Calculated properties

formula & space group & system & functional & remark & result & expt. \\
\hline
Ti6Cd2Cu & Fmmm, No. 69 & +0.75% strain applied along the [010] axis & PET-MAD-S 1.6 (machine-learned potential) & - & lowest zone-center optical phonon frequency (negative if imaginary) 77.82 cm⁻¹ & - \\
chalcopyrite zinc tin phosphide & - & +1.6% strain applied along the [001] axis & HSE06 & - & lowest zone-center optical phonon frequency (negative if imaginary) 86.93 cm⁻¹ & - \\
LaCu3Al2 & P6/mmm, No. 191 & - & vdW-DF-cx & - & lowest zone-center optical phonon frequency (negative if imaginary) -45.51 cm⁻¹ & - \\
Ta3Mn2 & R-3m, No. 166 & - & r2SCAN & - & lowest zone-center optical phonon frequency (negative if imaginary) 156.8 cm⁻¹ & - \\
In5GaAs3PSb2 & P1, No. 1 & under biaxial strain of +2.4% in the (010) plane & r2SCAN & - & lowest zone-center optical phonon frequency (negative if imaginary) 44.12 cm⁻¹ & - \\
Al2S2ClBr & Cm & +2.4% biaxial strain in the (010) plane, other dimensions held & r2SCAN+D3(BJ) & - & lowest zone-center optical phonon frequency (negative if imaginary) 51.93 cm⁻¹ & - \\
Be2Zn3SSe4 & I-4m2, No. 119 & - & PET-MAD-S 1.6 (machine-learned potential) & - & lowest zone-center optical phonon frequency (negative if imaginary) 61.69 cm⁻¹ & - \\
CsGaSe2 & C2/c & - & MACE-MPA-0 (machine-learned potential) & - & lowest zone-center optical phonon frequency (negative if imaginary) 20.06 cm⁻¹ & - \\
iodine monobromide & Cmcm, No. 63 & cell parameters taken from ICl & optB88-vdW & doubtful: it relaxed to a cell whose proportions differ from the given one's by over 8% & lowest zone-center optical phonon frequency (negative if imaginary) 41.19 cm⁻¹ & - \\
ScAl3S4F4 & P3m1, No. 156 & - & rVV10 & - & lowest zone-center optical phonon frequency (negative if imaginary) 65.73 cm⁻¹ & - \\
Al3BN4 & P-43m, No. 215 & +1% biaxial (110) strain at constant perpendicular cell length & PBEsol & - & lowest zone-center optical phonon frequency (negative if imaginary) 328.9 cm⁻¹; mean clamped-ion dielectric constant 4.931; polarization-averaged long-wavelength refractive index 2.221 & - \\
PtNi2Cu3 & P-6m2, No. 187 & - & PBEsol & - & lowest zone-center optical phonon frequency (negative if imaginary) 46.57 cm⁻¹ & - \\
K2LiTlI4 & P2/m, No. 10 & - & PET-OMat-S (machine-learned potential) & - & lowest zone-center optical phonon frequency (negative if imaginary) -112.9 cm⁻¹ & - \\
LaFAt2 & R3m, No. 160 & - & PET-MAD-S 1.6+D3(BJ) (machine-learned potential) & - & lowest zone-center optical phonon frequency (negative if imaginary) 46.09 cm⁻¹ & - \\
CsVOBr3Cl & P1, No. 1 & - & rVV10 & - & lowest zone-center optical phonon frequency (negative if imaginary) 54.88 cm⁻¹ & - \\
tin disulfide & Fd-3m, No. 227 & - & r2SCAN & - & lowest zone-center optical phonon frequency (negative if imaginary) 63.67 cm⁻¹; mean clamped-ion dielectric constant 6.371; polarization-averaged long-wavelength refractive index 2.524; refractive index difference ne − no 0.000 & SnS2 (CdI2 type, P-3m1): refractive index = 2.72 (single crystal, at 2100 nm, in the basal plane, 300 K, reflectivity), size of the birefringence = 0.69 (single crystal, at 690 nm); SnS2 (P-3m1): electronic permittivity = 5.7 (along c) \\